Formula & Space group & System & measured & Theory & Remark & Result \\
\hline
Sn$_{3}$GeO$_{8}$ & P$\bar{4}$m2, No. 115 & 10 GPa & - & r²SCAN+D3(BJ)-ATM & - & total (electronic + ionic) dielectric constant 10.9 \\
SrCaPb & Pnma, No. 62 & point defect $\mathrm{In_{Pb}}$, 1 in every 8 substituted & - & DFT-LDA & - & theoretical energy of the lowest unoccupied state relative to the highest occupied state 0.000 eV \\
MgSiP$_{2}$ & Pna2$_{1}$, No. 33 & - & MgSiP2 (chalcopyrite, I-42d): band gap = 2.34 eV (UV-vis-NIR transmittance), density = 2.296 g/cm³ (X-ray) & HSEsol & - & theoretical smallest direct gap 2.57 eV; mass per unit volume 2.30 g/cm^3 \\
nickelaustinite (CaNi(AsO$_{4}$)(OH)) & - & - & - & r²SCAN+U & - & formation energy from the elements -1.96 eV atom⁻¹ \\
Ti$_{3}$WAl$_{2}$ & P$\bar{3}$m1, No. 164 & - & - & GGA-PBEsol & - & mean density of states in a window of roughly ±0.2 eV centred on E$_{F}$ 0.417 states/eV per atom; Voigt–Reuss–Hill shear modulus 76.67 GPa; VRH-averaged elastic modulus E 197.0 GPa; elastic stiffness c11 278.5 GPa; elastic stiffness c12 112.1 GPa; elastic stiffness c13 75.53 GPa \\
Rb$_{8}$WMo$_{8}$Sb$_{6}$TeO$_{48}$ & P1, No. 1 & - & - & HSEsol & - & mean atomic volume 15.1 Å3/atom \\
Mn$_{3}$Fe$_{3}$Si$_{2}$B & P$\bar{6}$2m, No. 189 & - & - & r²SCAN & - & K$_{0}$ 161 GPa \\
Mn$_{2}$CoZnN & P4/mmm, No. 123 & - & - & r²SCAN & - & imaginary part of the interband dielectric function at 0.5 eV 46; imaginary part of the interband dielectric function at 0.75 eV 33; imaginary part of the interband dielectric function at 1 eV 21; imaginary part of the interband dielectric function at 1.25 eV 17; imaginary part of the interband dielectric function at 1.5 eV 16; imaginary part of the interband dielectric function at 2 eV 16 \\
Cd(HF)(AsF$_{6}$)$_{2}$ & P2$_{1}$/c, No. 14 & point defect $\mathrm{Va_{F}}$, 4e site (0.35, 0.72, 0.16) & - & r²SCAN with HSE06 band edges & From another starting structure this defect rearranged the whole cell, so a lower form exists, its energies are upper limits, and its levels may be wrong & E$_{ZPL}$ (hole capture, initial charge 0) 4.37 eV; d$_{FC}$ (hole capture, initial charge state 0) 2.72 eV; mean energy of the phonons coupled to hole capture by a centre of charge 0 46 meV; lower bound on the Huang–Rhys factor S for hole capture in charge state 0 59.5; ΔE$_{b}$ (classical, nonradiative hole capture, q = 0) 0.25 eV; emission peak energy for radiative hole capture in charge state 0 1.64 eV \\
Pm$_{3}$AgO$_{6}$ & P$\bar{1}$, No. 2 & - & - & r²SCAN & - & electric field gradient (EFG) V$_{zz}$ at silver nuclei 2.18 ×10²¹ V/m²; EFG asymmetry parameter η at the Ag site 0.80 \\
LaPuO$_{5}$ & C2/c, No. 15 & - & - & r²SCAN & - & shortest Pu–O bond length 1.86 angstrom; shortest La–O bond length 2.42 angstrom \\
Cu$_{3}$Sn & Pm$\bar{3}$m, No. 221 & - & - & r²SCAN+SOC & - & mean density of states in a window of roughly ±0.2 eV centred on E$_{F}$ 0.265 states/eV per atom; mean Fermi speed 11.27 10⁵ m/s \\
FeRhIr2 & I4/mmm & - & - & r²SCAN & - & avg. Im ε$_{inter}$ for λ from 800 to 2500 nm 81 \\
GdY$_{2}$Mg$_{3}$HgAl$_{2}$ & Amm2, No. 38 & - & - & r²SCAN & - & DOS at the Fermi level (SOC included) 0.44 per eV per atom \\
Y$_{2}$PtGa$_{8}$ & P4/mmm, No. 123 & - & - & r²SCAN & - & imaginary part of the interband dielectric function at 0.5 eV 72; imaginary part of the interband dielectric function at 0.75 eV 46; imaginary part of the interband dielectric function at 1 eV 37; imaginary part of the interband dielectric function at 1.25 eV 35; imaginary part of the interband dielectric function at 1.5 eV 31; imaginary part of the interband dielectric function at 2 eV 24 \\
Na2ZnU2(C2O4)6·4H2O & P-1 & - & - & r²SCAN+U & - & mean atomic volume 11.0 Å3/atom \\
Sc$_{3}$InS$_{6}$ & R3, No. 146 & p-type conduction & - & HSE06 + spin-orbit coupling & - & maximum S²σ/τ at 300 K 9.8 ×10¹⁰ W/(m K² s); maximum S²σ/τ at 600 K 28 ×10¹⁰ W/(m K² s); maximum S²σ/τ at 900 K 42 ×10¹⁰ W/(m K² s) \\
BaMg$_{3}$TiN$_{4}$ & Cm, No. 8 & - & - & r²SCAN & - & energy above hull (E$_{hull}$) 0.0 meV atom⁻¹; cohesive energy E$_{c}$ 4.65 eV atom⁻¹; mass per unit volume 4.16 g/cm^3 \\
Zn$_{2}$AlCr$_{3}$Se$_{8}$ & R$\bar{3}$m, No. 166 & - & - & r²SCAN & - & mean local plus induced spin moment per Cr atom 3 Bohr magnetons \\
Sc$_{4}$GeSe$_{2}$P & P2/m, No. 10 & - & - & r²SCAN & - & theoretical VBM–CBM gap 0.00 eV \\
In2PbMnCl6 & R-3 & - & - & r²SCANh & - & total magnetic moment per atom 0.50 μB/atom \\
Na$_{2}$Ba$_{2}$UO$_{2}$S$_{4}$ & P$\bar{1}$, No. 2 & point defect $\mathrm{O_{S}}$, Wyckoff position 2i (0.1, 0.2, 0.62), at the chemical potential limit that most favours the defect & - & r²SCAN with HSE06 band edges & - & formation energy (charge +1, Fermi level at VBM) -0.05 eV; formation energy (charge 0, Fermi level at VBM) 0.46 eV \\
MgZn7Te8 & F-43m & - & - & the Wannier-Mott model (on r²SCAN's masses and permittivity) & by the Wannier-Mott model & theoretical E$_{b}$ of the optical-gap exciton 0.02 eV \\
Sr2Ir4ZnGa3 & P-4m2 & - & - & r²SCAN & - & shortest Ir–Ga bond length 2.50 angstrom; shortest Ir–Zn bond length 2.52 angstrom; shortest Sr–Ga bond length 3.28 angstrom \\
ZnAlCrS$_{4}$ & Imma, No. 74 & - & - & r²SCAN and PBEsol+U & - & ε$_{∞}$ 7.90; ε$_{0}$ − ε$_{∞}$ 3.75; index of refraction (n) 2.81; n$_{max}$ − n$_{min}$ 0.102; electronic zero-frequency reflectivity R(0) 0.226; electronic part of the polarisability (α$_{el}$) 20.8 Å³ per formula unit \\
BAs & - & interstitial oxygen ($\mathrm{O_{i}}$) diffusion, zinc-blende, q=0 & - & RPA+ on r²SCAN's orbitals & this method missed its lab check & energy barrier for migration in three dimensions 2.40 eV \\
Lu$_{2}$ThS$_{3}$ & P$\bar{3}$m1, No. 164 & - & - & r²SCAN & - & formation energy from the elements -2.07 eV atom⁻¹ \\
VOF3 & P21/c & S on F's site, site 4e at 0.15 0.64 0.05 & - & HSE & - & (3+/2+) defect level above the top of the valence band 2.39 eV; (3+/2+) defect level below the bottom of the conduction band 3.01 eV \\
MoO$_{2}$Te & P$\bar{1}$, No. 2 & - & - & r²SCAN+U & - & elastic constant C$_{24}$ 9.7 GPa; elastic constant C$_{25}$ -15.9 GPa; elastic constant C$_{26}$ -31.6 GPa; elastic constant C$_{34}$ 38.0 GPa; elastic constant C$_{35}$ -22.1 GPa; elastic constant C$_{36}$ -1.5 GPa \\
ullmannite-type IrSbSe & P2$_{1}$3, No. 198 & - & - & r²SCAN+rVV10 & - & formation energy from the elements -0.55 eV atom⁻¹ \\
Pd12CuB4 & Im-3 & - & - & r²SCAN & - & C$_{abs}$/V of a small sphere in water (400–700 nm) 19 μm²/μm³; C$_{abs}$/V of a small sphere in water (700–1350 nm) 6.1 μm²/μm³ \\
BaSr$_{2}$Pb$_{2}$Sn$_{4}$ & C2/m, No. 12 & - & - & r²SCAN+rVV10 & - & K$_{0}$ 38 GPa \\